r²SCAN run on trigonal LaAg2InO4 (lanthanum silver indium oxide) (P-3), spin-unpolarized finished: mean atomic volume = 16.3 Å3/atom
r²SCAN run on monoclinic BiVO2(SeO3)2 (P21/c) finished: mean atomic volume = 13.9 Å3/atom [experiment: volume 13.71 Å³/atom (293 K, diffraction)]